Ge5C2F2 [P1] by r²SCAN+rVV10 -> heat of formation -0.65 eV/atom
diyttrium trisulfate [R-3c] by HSE06 hybrid DFT -> ε∞ 2.25, refr. index 1.50, Δn 0.015, below-bandgap Fresnel reflectance 0.040, electronic polarizability volume 20.4 Å³ per formula unit
La2Y3S4 [C2/m] by r2SCAN meta-GGA -> DOS-weighted average of E − EF over occupied S 3p states -5.15 eV
SrCa₂Te₃ [P-3m1] by r²SCAN+SOC -> Seebeck coefficient S of the undoped material at 900 K -258 uV/K
tetragonal bismuth(III) oxybromide [P4/nmm], at 600 K by r²SCAN+rVV10 -> frequency ω at which the normalized cumulative κL of 100 nm grains reaches 50% 54 cm-1, frequency ω at which the normalized cumulative κL of 100 nm grains reaches 90% 322 cm-1
YZnGe (10-10) surface [P6₃/mmc], outermost layer half a plane of Y, subsurface ZnGe by r2SCAN meta-GGA -> directionally averaged tensile surface stress 1.0 N/m
CaNpCl₆ [R-3] by r²SCAN+rVV10 -> heat of formation -2.42 eV/atom
KSrBe₂(BO₃)₂F [P6₃/m], at 300 K by r2SCAN meta-GGA -> cubic-to-harmonic force ratio in percent at classical thermal displacements 14, four-phonon percentage of the total scattering rate of heat-carrying phonons 19, tunnelling contribution as a percentage of thermal conductivity 19
TiMn₃ [Cm] by r2SCAN meta-GGA -> theoretical density 6.25 g/cm3, energy of cohesion 3.67 eV/atom, DOS at the Fermi level 0.60 per eV per atom
NiTi₄S₈ [C2/m] by r2SCAN meta-GGA -> net magnetization 0.00 μB/atom
Ti2NbAl3 [Cmmm] by PET-OMAD-S (machine-learned potential) -> lowest ω_opt(Γ) (< 0 if imaginary) 203.7 cm-1
Zr4NbCN4 [R3m], neutral N vacancy (site 1 of 4), 30-atom cell by r2SCAN meta-GGA -> mean density of states in a window of roughly ±0.4 eV centred on EF 0.337 states/eV per atom
stannite-type copper manganese tin selenide, +2% biaxial strain in the (001) plane, other dimensions held by N12 -> calculated band gap 0.00 eV [observed: unstrained Cu2MnSnSe4 (kesterite, I-4): band gap = 0.88 eV (direct)]
RbCuFe₂Cl₈ [C2/m] by r²SCAN+U+rVV10 -> mean atomic volume 26.4 Å3/atom
BaCuScTe3 [Cmcm] by r²SCAN+rVV10 -> theoretical density 5.99 g/cm3, formation energy with respect to competing phases -27 meV atom⁻¹, energy of cohesion 4.36 eV/atom
V₅Fe [P4/mmm] by MACE-MPA-0 (machine-learned potential) (remark: without LO-TO splitting) -> maximum zone-center phonon frequency (no LO-TO splitting) 295 cm-1
ScFeC2 [P4/nmm], (100) surface, 9.9 Å film by MGGAC -> mean density of states in a window of roughly ±0.2 eV centred on EF 0.309 states/eV per atom, spin polarization near EF -19.67 %, maximum site-projected spin moment 2.958 μ_B
GaSnI₂Br [Cmcm] by r²SCAN+rVV10 -> E_above_hull 73 meV atom⁻¹, energy of cohesion 2.68 eV/atom, theoretical density 4.95 g/cm3, formation enthalpy with spin-orbit coupling -0.485 eV/atom
BiTaO4 [P-1], Y substituting for Ta (site 1 of 2), 1 in 4 by HSE06 hybrid DFT -> calculated maximum gap around the Fermi energy 2.207 eV, calculated energy separation between the highest filled and lowest empty states 1.965 eV [observed: undoped BiTaO4 (P-1): band gap = 2.77 eV (powder, UV-visible diffuse reflectance)]
La5Fe2Cu [I4/mcm] by r2SCAN meta-GGA -> orbital-resolved DOS at EF for La 5d (eV⁻¹ per La atom) 0.85, orbital-resolved DOS at EF for La 4f (eV⁻¹ per La atom) 0.10, orbital-resolved DOS at EF for Fe 3d (eV⁻¹ per Fe atom) 0.52, orbital-resolved DOS at EF for Cu 3d (eV⁻¹ per Cu atom) 0.072
SrMg3Au [P21/m] by r2SCAN meta-GGA -> imaginary part of the interband dielectric function at 3 eV 5.1, imaginary part of the interband dielectric function at 5 eV 2.0
AgCu8 [R-3], (10-11) surface, 11.3 Å film by SG4 -> mean density of states in a window of roughly ±0.2 eV centred on EF 0.308 states/eV per atom
CuAl₂Cr₃S₈ [R3m] by r2SCAN meta-GGA -> largest spin magnetic moment in an atom-centered sphere 2.73 μ_B
Ca₂LuWO₆ [C2/m] by HSE06 hybrid DFT (remark: doubtful: the cells may be in different spin or electronic states, so their differences needn't come from the stated change) -> lowest ω_opt(Γ) (< 0 if imaginary) 89.80 cm-1